First-principles data

AgGaGeSe4 [I-4, No. 82], holes by r2SCAN + SOC → maximum PF/τ at 300 K 37 ×10¹⁰ W/(m K² s), maximum PF/τ at 600 K 49 ×10¹⁰ W/(m K² s), maximum PF/τ at 900 K 51 ×10¹⁰ W/(m K² s)
defect chalcopyrite zinc gallium telluride [I-4, No. 82] by r2SCAN → density 5.51 g/cc, energy above the lowest-energy combination of other phases -16 meV/atom, cohesive energy per atom 2.79 eV per atom [experiment: density 5.67 g/cm³ (defect chalcopyrite, structure assignment uncertain)]
Na6WO6 [R-3, No. 148] by r2SCAN (remark: without LO-TO splitting) → highest phonon wavenumber at q = 0 (without LO–TO splitting) 729 cm^-1
HgIn2Se3 [C2/m, No. 12] by r2SCAN+rVV10 → monolayer electron affinity χ 3.85 eV, layer height h from lowest to highest nucleus 6.10 Å, center-to-center distance between adjacent layers in the bulk 8.86 Å, shortest interlayer contact 3.72 Å
Sc2Te3 [Fddd] by r2SCAN+rVV10 → rms displacement of Sc along the a axis at 298 K 0.109 Å, Sc rms displacement from equilibrium along b, ⟨u_b²⟩^(1/2), at 298 K 0.104 Å, u_rms,∥c(Sc, 298 K) 0.101 Å, rms displacement of Te along the a axis at 298 K 0.103 Å, Te rms displacement from equilibrium along b, ⟨u_b²⟩^(1/2), at 298 K 0.099 Å, u_rms,∥c(Te, 298 K) 0.098 Å
Ag3NbSeTe3 [R3m, No. 160] by HSE06 → computed minimum direct band gap 0.766 eV
Pt2CoAl [I4/mmm] by r2SCAN → computed SOC-corrected band gap 0.00 eV
HgMnSe2 [P3m1, No. 156] by r2SCAN+rVV10 shifted to the HSE06 gap → computed blueshift of the absorption onset from the bandgap 0.45 eV, direct-transition absorption onset at α = 10 × 10⁴ cm⁻¹ 0.74 eV, linear absorption coefficient (direct transitions, 589 nm) 47 per μm, theoretical maximum power conversion efficiency of a 0.5 μm thick solar cell from direct absorption 0.1 %
Ba2HfO4 [Pbam] by r2SCAN → 5p orbital population per Ba atom (occupied states) 5.9, centroid of the occupied Ba 5p PDOS (E_VBM = 0) -10.56 eV, 5d orbital population per Hf atom (occupied states) 1.7, centroid of the occupied Hf 5d PDOS (E_VBM = 0) -2.34 eV, 2p orbital population per O atom (occupied states) 5.2, centroid of the occupied O 2p PDOS (E_VBM = 0) -1.43 eV
AlGeTe [R-3m, No. 166], neutral V_Al defect by r2SCAN → change in net magnetic moment per vacancy 0.00 Bohr magnetons
La6PdAg5 [Cmmm] by r2SCAN (remark: metallic, and in good metals electrons carry most of the heat) → Pugh ratio (K/G) 3.57, longitudinal sound velocity 3.23 km/s, shear sound velocity 1.46 km/s, average acoustic velocity 1.64 km/s, Debye temp. 163 K, minimum lattice thermal conductivity κ_min 0.38 W/(m·K)
MgPdBi [F-43m, No. 216] by PBEsol + SOC → ħω_ph at 50% of cumulative ρ(77 K) 9.7 meV
Ba2LaAg5Se6 [C2/m, No. 12], conduction-band electrons by HSE06 + SOC → maximum PF/τ at 300 K 5.3 ×10¹⁰ W/(m K² s), maximum PF/τ at 600 K 11 ×10¹⁰ W/(m K² s), maximum PF/τ at 900 K 18 ×10¹⁰ W/(m K² s)
BaOsF6 [R-3, No. 148] by PBEsol → wavenumber of the lowest-lying optical phonon at the Brillouin zone centre (negative if imaginary) 58.33 cm^-1
Y2ScVO6 [R3] by r2SCAN+U → formation enthalpy -3.56 eV per atom
K2Pb2TeS2 [C2/m, No. 12] by r2SCAN shifted to the HSE06 gap + SOC → n∞ 2.71, high-frequency dielectric constant ε∞ 7.33, n at 589 nm 2.67, long-wavelength birefringence 1.076, double refraction for 589 nm light 1.199, direct-transition absorption onset at α = 1 × 10⁴ cm⁻¹ 1.20 eV
GaSn [Cmcm] by r2SCAN → ε′(633 nm) -35, ε2 at 633 nm 27
SrPdCu4 [P-6m2, No. 187] by HISS+SOC → mean atomic volume 16.9 A^3/atom
Zr4AlSi [I422, No. 97] by r2SCAN → partial DOS of Zr 4d states at EF per eV and Zr atom 0.87, partial DOS of Al 3p states at EF per eV and Al atom 0.37, partial DOS of Si 3p states at EF per eV and Si atom 0.15
MnCoGe [Ima2, No. 46] by r2SCAN → formation enthalpy -0.24 eV per atom
Ni3Mn3Te2O16 [Cm] by r2SCAN+U → 5p orbital population per Te atom (occupied states) 1.2, centroid of the occupied Te 5p PDOS (E_VBM = 0) -6.60 eV, 2p orbital population per O atom (occupied states) 4.9, centroid of the occupied O 2p PDOS (E_VBM = 0) -3.70 eV
MnVS3 [P21/m] by r2SCAN (remark: elastically unstable) → density 3.82 g/cc
HfRu2Zn [P4/mmm] by r2SCAN → magnetic moment per atom 0.15 Bohr magnetons per atom
scheelite-type lead tungstate by BLYP → bulk modulus B 60 GPa [experiment: bulk modulus 66 GPa (powder, equation of state fitted to measured pressure-volume data)]
WNbSi4 [P4/nmm, No. 129] by PBEsol → bulk modulus B 207 GPa
Rh4Pt2In2B [I4/mmm, No. 139] by r2SCAN → bulk modulus B 218 GPa
CrFeCo2 [P4/mmm, No. 123] by r2SCAN → ε2^inter(0.5 eV) 32, ε2^inter(0.75 eV) 19, ε2^inter(1 eV) 27, ε2^inter(1.25 eV) 48, ε2^inter(1.5 eV) 48, ε2^inter(2 eV) 40
Na3Cr2SbTe6 [C2/m, No. 12] by r2SCAN+rVV10 shifted to the HSE06 gap → n∞ 3.57, high-frequency dielectric constant ε∞ 12.7, n at 589 nm 4.06, long-wavelength birefringence 0.616, double refraction for 589 nm light 0.690, direct-transition absorption onset at α = 1 × 10⁴ cm⁻¹ 0.69 eV
TiNiGe [Pnma, No. 62], -1% strain applied along the [010] axis by MACE-MPA-0 (machine-learned potential) → wavenumber of the lowest-lying optical phonon at the Brillouin zone centre (negative if imaginary) 86.89 cm^-1
Ir5In2Sn5 [I4mm, No. 107] by r2SCAN → computed SOC-corrected band gap 0.00 eV
Sc3Ni [Pnma, No. 62] by r2SCAN → Ni-site Vzz 6.04 ×10²¹ V/m², quadrupole asymmetry parameter for nickel 0.61, magnitude of the Ni quadrupole coupling constant 23.7 MHz, highest nuclear quadrupole resonance frequency of nickel 12.6 MHz
Zn2Hg2Se2STe [Pm, No. 6] by r2SCAN+D4 (remark: doubtful: the gap is so narrow that the bands may be inverted) → directionally averaged hole effective mass (harmonic mean) 0.093 m_0